Simulation summary

Sc5Sb4Te [I4/m] | r2SCAN | superconducting temperature at other mu star (0.10): 0.00 K | superconducting temperature at other mu star (0.16): 0.00 K
Al$_2$Pt$_5$Ge [Pbam, #55] | r2SCAN | theoretical band gap with spin-orbit coupling: 0.00 eV
K2CaCd2Te4 [C2/m] | LDA | theoretical band gap: 1.1 eV
CrTiMoO6 [P42nm] | r²SCAN+U | rms displacement at 298 K (O, c): 0.065 Å | rms displacement at 298 K (O, perpendicular to c): 0.071 Å
molybdomenite (lead selenite), hole carriers | HSE06 with spin–orbit coupling | highest power factor over relaxation time (300 K): 7.8 ×10¹⁰ W/(m K² s) | highest power factor over relaxation time (600 K): 19 ×10¹⁰ W/(m K² s) | highest power factor over relaxation time (900 K): 31 ×10¹⁰ W/(m K² s)
C$_{10}$H$_{10}$Cl$_4$MnN$_2$ (22-1) [C2/c, #15], H (out of HCl) termination above half a layer of H, Cl (out of HCl) and CH | r²SCAN+rVV10 | surface energy: 0.2 J/m2
V$_2$TiO$_4$ [Fd-3m, #227] | r²SCAN+U (remark: without LO-TO splitting) | top optical phonon: 696 cm-1
GaS [R-3m] | DD-RSH-CAM | theoretical band gap: 2.9 eV; vs experiment: GaS (3-layer polytype, R-3m): band gap = 2.55 eV (film, room-temperature photoluminescence)
Cd$_2$PbSSe$_2$ [Cm, #8] | LDA | lowest optical phonon at the zone centre (negative if imaginary): 26.90 cm⁻¹
V$_2$Mn$_3$Ca$_2$Ba$_7$O$_{20}$ [R-3m, #166] | r²SCAN+U | mean electron mass: 8.50 m_e
PbHg2Zn2Se5 [I-4m2] | HSE06 | volume: 29 Å³/atom
La3AuAl3Sn2 [P-62m] | r2SCAN | reflectance (450 nm): 55 % | reflectance (550 nm): 54 % | reflectance (633 nm): 58 % | reflectance (650 nm): 57 %
Hf2Fe2RhIrAl2 [P-4m2] | r2SCAN | energy above hull: 79 meV/atom | cohesive energy: 5.92 eV/atom | density: 11.77 g/cm³ | formation energy with spin-orbit coupling: -0.694 eV/atom
CuPN$_2$ [I-42d, #122] | r2SCAN | largest longitudinal e: 0.19 C/m² | largest longitudinal d: 0.7 pC/N | largest shear d: 1.4 pC/N | size of hydrostatic d: 0.0 pC/N | largest longitudinal g: 7.9 mV m/N | largest thickness coupling k2: 0.1 %
tetragonal Br2Cl4Cs2Ta [I4/mmm] | r²SCAN+rVV10 | electrons per atom (filled shells, Cs 5p): 6.0 | band centre from the valence band top (filled shells, Cs 5p): -8.96 eV | electrons per atom (filled shells, Ta 5d): 3.4 | electrons per atom (filled shells, Br 4p): 5.5 | band centre from the valence band top (filled shells, Br 4p): -3.80 eV | electrons per atom (filled shells, Cl 3p): 5.5
Nd3RuO7 [Amm2] | r2SCAN | elastic constant (C44): 75.8 GPa | elastic constant (C55): 56.3 GPa | elastic constant (C66): 91.9 GPa
ordered Mg$_{0.75}$Cd$_{0.25}$Se [P-43m, #215] | r²SCAN+rVV10 | vibrational free energy (50 K): 32 meV/atom | vibrational free energy (100 K): 27 meV/atom | vibrational free energy (200 K): 6 meV/atom | vibrational free energy (298 K): -25 meV/atom | vibrational free energy (600 K): -163 meV/atom | vibrational free energy (1000 K): -405 meV/atom
ordered AlSb$_{0.5}$P$_{0.5}$ [P-4m2, #115] | r²SCAN and r²SCAN+rVV10 (remark: signs depend on the cell's orientation) | Pockels coefficient (r13): -1.04 pm/V | Pockels coefficient (r51): -0.87 pm/V
rhombohedral LiCoO2(10-14) on a cubic ZnGa2O4(100) substrate, fit 2 | r²SCAN+rVV10 | work of separation: 1.75 J/m² | shortest distance across: 1.90 Å | interface dipole: -0.511 eV
SnKCsSeS$_2$ [C2/m, #12] | r²SCAN+rVV10 | electrons per atom (filled shells, Cs 5p): 6.0 | band centre from the valence band top (filled shells, Cs 5p): -7.50 eV | electrons per atom (filled shells, K 3p): 6.0 | band centre from the valence band top (filled shells, K 3p): -12.88 eV | electrons per atom (filled shells, Sn 5s): 1.2 | band centre from the valence band top (filled shells, Sn 5s): -7.81 eV
monoclinic AgBaBiS3 [P21/m] | r²SCAN0 | theoretical smallest direct gap: 2.863 eV
C$_{10}$H$_{24}$Br$_2$GeP$_2$ [C2/c, #15] | r²SCAN+rVV10 | field gradient Vzz (Ge): -14.0 ×10²¹ V/m² | field gradient's asymmetry (Ge): 0.96 | quadrupole coupling size (Ge): 66.5 MHz | highest NQR line (Ge): 10.2 MHz | field gradient Vzz (P): -3.72 ×10²¹ V/m² | field gradient's asymmetry (P): 0.32
tetragonal TlAlF$_4$(001) contacted by C49 ZrSi$_2$(010) | r²SCAN+rVV10 with HSE06 band edges (remark: this method failed a lab check: a barrier's change between two metals on one substrate) | electron barrier: 0.701 eV | hole barrier: 4.56 eV
Ti3Ta2NbMn6Ge5Si [Amm2] | r2SCAN | density: 8.12 g/cm³ | cohesive energy: 4.94 eV/atom | states at Fermi level: 0.402 per eV per atom